{"compound": "Ag3Se2", "space_group": "C2/m, #12", "method": "hybrid DFT (HSE06)", "theoretical VBM–CBM gap [eV]": 0.00}
{"compound": "InGaAs2", "space_group": "P-4m2", "experiment": "Ga0.5In0.5As (alloy, F-43m): band gap 0.72 eV (polycrystal, 300 K, direct, n = 5e16 to 2.5e18 cm-3, photoconductivity)", "method": "hybrid DFT (HSE06)", "theoretical VBM–CBM gap [eV]": 0.64}
{"compound": "Hg2Cs2TeS2", "space_group": "Amm2, #38", "method": "r2SCAN+rVV10", "theoretical VBM–CBM gap [eV]": 2.18}
{"compound": "CrHf3Te8", "space_group": "R-3m", "method": "hybrid DFT (HSE06)", "theoretical VBM–CBM gap [eV]": 0.00}
{"compound": "AlInN2", "space_group": "P3m1, #156", "system": "at a pressure of 2.5 GPa", "experiment": "Al0.5In0.5N (alloy, wurtzite, P63mc): optical gap 2.56 eV (film, sputtered on sapphire, degenerate n-type 10^20-10^21 cm-3, Burstein-Moss shifted)", "method": "DFT (r2SCAN)", "theoretical VBM–CBM gap [eV]": 1.42}
{"compound": "AlLiSiS4", "space_group": "I222, #23", "method": "DFT (r2SCAN)", "theoretical VBM–CBM gap [eV]": 4.05}
{"compound": "LaSbO4", "space_group": "I41/a", "method": "hybrid DFT (HSE06)", "theoretical VBM–CBM gap [eV]": 4.59}
{"compound": "Cr2BaRb2O8", "space_group": "R-3m, #166", "method": "hybrid DFT (HSE06)", "theoretical VBM–CBM gap [eV]": 4.47}
{"compound": "La2SrS2F4", "space_group": "I4/mmm, #139", "system": "+0.5% (001) biaxial strain", "method": "AM05", "theoretical VBM–CBM gap [eV]": 1.75}
{"compound": "CdAlSbSe", "space_group": "R3m", "method": "DD-RSH-CAM with spin-orbit coupling", "theoretical VBM–CBM gap [eV]": 1.29}
{"compound": "delafossite PdCoO2", "space_group": "R-3m", "experiment": "band gap 0 eV (a metal, no gap)", "method": "DFT (LDA)", "theoretical VBM–CBM gap [eV]": 0.00}
{"compound": "CrMgP2O7", "space_group": "P-1, #2", "method": "hybrid DFT (HSE06)", "theoretical VBM–CBM gap [eV]": 4.39}
{"compound": "CsP4N7", "space_group": "Pnma, #62", "method": "hybrid DFT (HSE06)", "theoretical VBM–CBM gap [eV]": 5.22}
{"compound": "NbTaGe", "space_group": "P4/nmm", "method": "DFT (LDA)", "theoretical VBM–CBM gap [eV]": 0.00}
{"compound": "HgLaCsI6", "space_group": "C2, #5", "method": "r2SCAN+rVV10", "theoretical VBM–CBM gap [eV]": 2.31}
{"compound": "MoSe1.5Te0.5", "space_group": "P63/mmc", "system": "random alloy", "experiment": "MoSe1.5Te0.5 (alloy, P63/mmc): optical gap 1.42 eV (1 layer, photoluminescence peak)", "method": "hybrid DFT (HSE06)", "theoretical VBM–CBM gap [eV]": 1.35}
{"compound": "NS2O", "space_group": "P-1, #2", "system": "at a pressure of 6 GPa", "method": "vdW-DF-cx", "theoretical VBM–CBM gap [eV]": 1.37}
{"compound": "Y2CoGe4", "space_group": "Amm2", "method": "DFT (r2SCAN)", "theoretical VBM–CBM gap [eV]": 0.00}
{"compound": "LiAgCl2", "space_group": "P-4m2", "method": "DFT (r2SCAN)", "theoretical VBM–CBM gap [eV]": 3.04}
{"compound": "GaAlCu2O4", "space_group": "Imm2, #44", "experiment": "CuAl0.5Ga0.5O2 (alloy, R-3m): band gap 2.84 eV (optical absorption)", "method": "DFT (r2SCAN)", "theoretical VBM–CBM gap [eV]": 1.80}
{"compound": "ZnNi15Ge4", "space_group": "P4/mmm, #123", "method": "DFT (r2SCAN)", "theoretical VBM–CBM gap [eV]": 0.00}
{"compound": "Os2PO5", "space_group": "I41/amd", "system": "-1% uniaxial strain along [001]", "method": "DFT (PBEsol)", "theoretical VBM–CBM gap [eV]": 0.00}
{"compound": "La3SbTe3", "space_group": "R3c, #161", "method": "hybrid DFT (HSE06)", "theoretical VBM–CBM gap [eV]": 0.99}
{"compound": "Pd2Si5GeP4", "space_group": "P1, #1", "system": "-4.5% [010] uniaxial strain", "method": "PBEsol0", "theoretical VBM–CBM gap [eV]": 1.14}